| compound | space group | case | functional | remark | result | observed |
|---|---|---|---|---|---|---|
| AcRu2As2 | I4/mmm, No. 139 | - | r²SCAN | - | net spin moment 0.00 μB per atom | - |
| ScHf2O6 | P4_2/mnm, No. 136 | - | PBE | - | highest magnetic moment on any atom 0.12 μ_B; volume magnetization μ0M 0.07 T; absolute value of the spin polarization at EF 60 %; FM stabilisation energy against the most favourable competing order 1 meV per magnetic atom | - |
| BaZnSn | P4/nmm, No. 129 | - | r²SCAN | - | net spin moment 0.00 μB per atom | - |
| Cs2TlAlH6 | Fm-3m, No. 225 | - | r²SCAN | - | clamped-ion permittivity ε∞ computed with the r2SCAN functional 5.27 | - |
| CuAu-ordered Ga0.5Al0.5N | - | - | PBEsol | - | Voigt–Reuss–Hill shear modulus 111.5 GPa; polycrystalline Young's modulus (Hill) 280.8 GPa; elastic stiffness c11 381.9 GPa; elastic stiffness c12 51.10 GPa; elastic stiffness c13 152.0 GPa | - |
| Y2Fe2ZnSi3 | Amm2 | - | r²SCAN | - | formation energy -0.61 eV per atom | - |
| B32 LiGa | - | -2% biaxial strain in the (001) plane | vdW-DF2 | without LO-TO splitting | highest optical phonon frequency at Γ 295 cm^-1 | - |
| hexagonal Ag2O | P-3m1, No. 164 | - | r²SCAN | - | calculated density 9.01 g/cm³; energy above the convex hull of competing phases 95 meV/atom; N(EF) 0.47 per eV per atom | Ag2O (Pn-3m): density = 7.1 g/cm³ (293 to 298 K) |
| In6Se5S | Cm, No. 8 | atomically thin sheet, 1 layer | PBE0@PBE | doubtful | surface electron affinity (EA) 3.87 eV | - |
| SrCd2Sb2 | P-3m1, No. 164 | - | PBEsol | - | calculated density 6.237 g/cm³; mean nearest-neighbor separation 2.958 Å; unit-cell edge length a 4.702 Å; unit cell dimension c 7.732 Å; avg. NN distance at the Cd site (4 neighbors) 2.888 Å | a = 4.709, c = 7.822 Å (diffraction) |
| SrOsSi | P4/nmm, No. 129 | - | r²SCAN | - | elastic shear modulus 31 GPa; elastic modulus (E) 70 GPa | - |
| B1 BaSe | - | at 1.5 GPa | PET-OMAD-S (machine-learned potential) | - | mean atomic volume 34.1 Å³/atom | BaSe (Fm-3m) at ambient pressure: volume = 35.94 Å³/atom (diffraction) |
| GaCrO3 | R3c, No. 161 | - | r2SCAN+U | - | mean atomic volume 9.7 Å³/atom | - |
| CsAu3S2 | P-3m1, No. 164 | - | r²SCAN | - | formation energy -0.57 eV per atom | - |
| Cs2W3O9(TeO3) | P6_3, No. 173 | - | r²SCAN | - | algebraically smallest principal piezoelectric strain constant under a polar-axis field -4.1 pC/N; k²_max (thickness-shear mode) 8.9 %; maximum e31,f 0.76 C m⁻²; max. harvester FoM e31,f²/ε 5.4 GPa | - |
| ScOF | Pmmn, No. 59 | - | HSE06+D3 | - | calculated minimum direct energy gap 6.61 eV; calculated density 3.85 g/cm³; energy above the convex hull of competing phases 58 meV/atom | - |
| ordered Na0.25Li0.75H | Pm-3m, No. 221 | - | PBE | - | mean atomic volume 9.8 Å³/atom | - |
| zinc-blende GaAs | - | -0.5% uniaxial strain along [110] | GW (G0W0@PBEsol) | - | calculated energy gap 1.30 eV | unstrained GaAs (zincblende, F-43m): band gap = 1.4 eV |
| AgHg2SbI2 | I-42d, No. 122 | - | r²SCAN | - | calculated density 6.57 g/cm³; energy above the convex hull of competing phases 17 meV/atom; atomization energy per atom 1.69 eV per atom | - |
| K2Li2Mg3H10 | I4/mmm | - | PBEsol | - | mean atomic volume 11.2 Å³/atom | - |
| Mg2Ni3P | R-3m, No. 166 | - | PBEsol | - | unit-cell edge length a 4.921 Å; unit cell dimension c 10.75 Å; calculated density 5.649 g/cm³; mean nearest-neighbor separation 2.406 Å | a = 4.971, c = 10.961 Å (X-ray diffraction) |
| PdPtGe2 | Pmn2_1, No. 31 | - | SevenNet-0 (machine-learned potential) | - | Voigt–Reuss–Hill shear modulus 19.86 GPa; polycrystalline Young's modulus (Hill) 56.52 GPa; maximum zone-centre vibrational frequency of the computational cell 195.9 cm^-1; excess enthalpy over a mechanical mixture of Pnma PtGe and Pnma PdGe -10.17 meV/atom | - |
| Li3Be2(N3)N2 | Pc | - | r²SCAN | - | mean atomic volume 9.9 Å³/atom | - |
| Cs4Na3Ac7O14 | P3m1, No. 156 | - | r²SCAN | - | formation energy -2.72 eV per atom | - |
| FrCsSe2 | P6_3/mmc, No. 194 | - | r²SCAN | - | mean atomic volume 45.1 Å³/atom | - |
| BaAlGe | P-6m2, No. 187 | - | r²SCAN | - | calculated density 4.61 g/cm³; energy above the convex hull of competing phases -22 meV/atom; atomization energy per atom 3.74 eV per atom; N(EF) 0.46 per eV per atom | - |
| ScMg2Al3 | P-3m1, No. 164 | - | a learned potential, on a structure that the potential relaxed and DFT didn't | - | V_MLIP (MLIP-relaxed geometry, not DFT-relaxed) 18.74 Å³/atom; energy of formation ΔEf from a machine-learned interatomic potential at the geometry optimized with that potential rather than DFT -0.221 eV per atom; MLP-predicted formation energy with respect to competing phases for a structure relaxed by the MLP only, without DFT 84 meV/atom | - |
| SnB2O3F2 | P3, No. 143 | - | r2SCAN, of the electrons alone, at long wavelengths | - | Δn 0.061; RI 1.821 | - |
| Sc3CNF2 | P2/m, No. 10 | - | HSE06 | - | calculated minimum direct energy gap 0.85 eV | - |
| BaAc2O4 | P63/mmc | - | r²SCAN | - | formation energy -3.33 eV per atom | - |
| HgF2 | Fm-3m | - | MS2 | - | mean atomic volume 14.3 Å³/atom | volume = 14.17 Å³/atom (diffraction) |
| CdGa4Sb4Te | Imm2 | start: HSE06 | G0W0@HSE06 | - | minimum direct G0W0 band gap (HSE06 starting point) 0.99 eV; minimum direct gap minus fundamental gap (G0W0 on HSE06) 0.00 eV | CdGa4Sb4Te (alloy, F-43m): band gap = 0.8 eV (300 K, handbook value) |